InAgSe2 (I-42d, Z = 4, diffraction) | lab-measured | unit cell volume 436.3 Å³